Computed values

formula; symmetry; system; theory; average volume per atom [Å³/atom]; experiment
Ca2TiO4; Pnma, No. 62; -; DFT-r2SCAN; 14.8; -
hexagonal diamond Si; P63/mmc; -; DFT-r2SCAN; 20.2; Si (Fd-3m): volume 20.02 Å³/atom (diffraction)
Sr2Au; Fm-3m, No. 225; -; WC; 34.9; -
Ga2AlInPAs3; Pmm2, No. 25; 2/2 superlattice; DFT-HSE06; 23.5; -
orthorhombic Ti3Sn; -; -; DFT-r2SCAN; 18.0; -
Sc2Ni20ZnB6; Fm-3m, No. 225; -; DFT-r2SCAN; 9.9; -
Ba2AgNpSe5; Cmc21, No. 36; -; r²SCAN+rVV10; 29.0; -
rocksalt ScN; Fm-3m, No. 225; -; r²SCAN+rVV10; 11.3; volume 10.94 Å³/atom (diffraction)
LaRhIn; C2/m, No. 12; -; DFT-r2SCAN; 24.1; -
ZrSe2I2; C2/m, No. 12; -; HSE06+D3; 33.5; -
Cs2USbS6; R-3m, No. 166; -; r²SCAN+rVV10; 28.9; -
CsSbTe2; P21/c; -; r²SCAN+rVV10; 41.3; -
perovskite YTiO3; Pnma; -; r²SCAN+U; 11.6; volume 11.55 Å³/atom (293 K, diffraction)
Mo2Ag2Cu; I4mm, No. 107; P = 12 GPa; DFT-PBEsol; 14.1; -
PbGeSi; P-3m1; +1.2% biaxial strain in the (0001) plane; DFT-PBEsol; 26.2; -
LaZnCl5; C2/c, No. 15; -; r²SCAN+rVV10; 31.1; -